Computed values

Q: What does r2SCAN + SOC give for Cu2HfTe3 (C2/m) (remark: The undoped crystal's own electrons and holes change the coefficient by 10 μV/K or more up to 10¹⁹ per cm³ at 300 K, up to 10¹⁹ at 600 K and up to 10²⁰ at 900 K, and the second set's often at heavier doping and lower temperature too. Those values, of which some even have their sign reversed, hang on the gap, and on giving electrons and holes the same relaxation time. r2SCAN usually makes a gap too narrow. HSE06 gives these bands a gap of 0.41 eV)?
A: The 300 K thermoelectric power (TEP) without doping is 64 μV K⁻¹ and the 600 K thermoelectric power (TEP) without doping is 13 μV K⁻¹.

Task: estimate the GGA-PBEsol result for tetragonal germanium (P43212, #96).
Answer: volume per atom 20.5 Å3/atom
Experiment gives Ge (P43212) a volume of 20.45 Å³/atom (diffraction).

Q: What does OFR2 give for orthorhombic BaCu3O4 (Cmmm, #65) (remark: doubtful)?
A: The net magnetic moment μ is 0.12 Bohr magnetons per atom.

Task: estimate the r2SCAN+U result for orthorhombic UBrF2 (Cmcm, #63).
Answer: U magnetic moment 2.57 Bohr magnetons

Task: estimate the r2SCAN+U result for SrNpO2(SeO3)2 (P-1).
Answer: average atomic basin volume of strontium from Bader analysis 16.7 Å3, average atomic basin volume of neptunium from Bader analysis 14.6 Å3, average atomic basin volume of selenium from Bader analysis 17.0 Å3 and average atomic basin volume of oxygen from Bader analysis 16.4 Å3

Task: estimate the r²SCAN result for monoclinic Bi2RuO5 (P21/c, #14).
Answer: B/G 2.35, v_l 3.72 km s⁻¹, v_t 1.94 km s⁻¹, mean sound velocity v_m 2.17 km s⁻¹, Θ_D 263 K and amorphous limit of the lattice thermal conductivity 0.70 W m-1 K-1

Q: What does r²SCAN give for orthorhombic dinickel boride (Fddd, #70)?
A: The energy relative to competing phases is 24 meV atom⁻¹ and the DOS at the Fermi level is 0.62 per eV per atom.

Task: estimate the r2SCAN+U result for tetragonal Ba3Ni2O5 (P4/nmm, #129).
Answer: volume per atom 16.1 Å3/atom

Q: What does r²SCAN give for orthorhombic La2RhIrIn4 (Amm2, #38)?
A: The electronic density of states N(E_F) with SO coupling is 0.43 per eV per atom.

Task: estimate the r²SCAN result for tetragonal Sc9In2Al (P4/mmm, #123).
Answer: Al quadrupolar coupling magnitude 0.909 MHz and highest Al NQR frequency 0.273 MHz

Task: estimate the r²SCAN result for orthorhombic Ni2Ir (Immm, #71).
Answer: bulk elastic modulus 251 GPa

Q: What does r²SCAN give for monoclinic Ca2Bi2O2S3 (C2/m, #12)?
A: The elastic stiffness constant C46 is 5.1 GPa.